Task: estimate the DFT-HSE06 result for Y4NiCr3O12 (P-1, No. 2).
Answer: theoretical band gap 1.57 eV

Q: What does DD-RSH-CAM give for Al2Ga2PAs3 (Pmm2)?
A: The theoretical band gap is 2.00 eV.

Task: estimate the GW (G0W0@r2SCAN) result for KNaTiF6 (P312, No. 149) (+1% biaxial strain in the (10-10) plane).
Answer: theoretical band gap 9.91 eV

Task: estimate the r2SCAN+U+rVV10 result for LiTlFe2I8 (C2/m, No. 12).
Answer: theoretical band gap 1.33 eV

Task: estimate the r2SCAN+rVV10 result for CsGaS2-mC16.
Answer: theoretical band gap 3.75 eV

Task: estimate the r2SCAN+U result for NaBi2MnO6 (R3, No. 146).
Answer: theoretical band gap 0.62 eV

Task: estimate the DFT-HSE06 result for SmBi3O6 (R-3, No. 148) (remark: 4f levels left out).
Answer: theoretical band gap 3.43 eV

Q: What does GW (G0W0@HSE06) give for Sr2CaO3 (P-3m1, No. 164) (-1% biaxial strain in the (0001) plane)?
A: The theoretical band gap is 5.69 eV.

Q: What does DFT-HSE06 give for NaPrCr2O8 (I-4m2) (remark: 4f levels left out)?
A: The theoretical band gap is 3.63 eV.

Q: What does DFT-HSE06 give for BaZnP2O7 (P-1, No. 2)?
A: The theoretical band gap is 6.51 eV.

Task: estimate the DFT (LDA) result for HfZrSnS3Se3 (Cm, No. 8).
Answer: theoretical band gap 0.29 eV

Q: What does DFT-HSE06 give for CsRb2Ca2F7 (I4/mmm)?
A: The theoretical band gap is 8.26 eV.

Q: What does DFT-r2SCAN give for PdSO4 (P4_2/m, No. 84)?
A: The theoretical band gap is 1.90 eV.

Q: What does DD-r2SCANH give for KYSe2 (P-3m1, No. 164)?
A: The theoretical band gap is 3.63 eV.

Task: estimate the r2SCAN+rVV10 result for Bi2Te3 (C2/m, No. 12).
Answer: theoretical band gap 0.34 eV
In experiments on Bi2Te3 (rhombohedral tetradymite, R-3m), the band gap is 0.13 eV (earlier experiments).

Task: estimate the DFT-HSE06 result for La2Pd3PtP4 (P-4m2, No. 115).
Answer: theoretical band gap 0.00 eV

Q: What does DFT-HSE06 give for a (110) film of Ru2AuAl3 (about 11 Å thick (on the ordered crystal's own axes))?
A: The theoretical band gap is 0.00 eV.

Task: estimate the DFT-HSE06 result for CsVMoO6 (P3, No. 143).
Answer: theoretical band gap 4.26 eV

Q: What does optB88-vdW give for Pt3Zn (I4/mmm, No. 139)?
A: The theoretical band gap is 0.00 eV.

Q: What does DFT-HSE06 give for Rb2K2Ge9 (I4mm, No. 107)?
A: The theoretical band gap is 1.47 eV.

Task: estimate the DFT-r2SCAN result for LaRuGe3 (I4mm, No. 107).
Answer: theoretical band gap 0.00 eV

Task: estimate the DFT-PBEsol result for Pb4GeS2Se3 (R-3m, No. 166) (-0.5% biaxial strain in the (11-20) plane) (remark: doubtful: the gap is so narrow that the bands may be crossed or inverted).
Answer: theoretical band gap 0.02 eV

Q: What does DFT-HSE06 give for BF2 (P2_1/c, No. 14)?
A: The theoretical band gap is 6.78 eV.

Q: What does PBEsol+DMFT give for Pd4Ni3Ga (I4/mmm, No. 139)?
A: The theoretical band gap is 0.00 eV.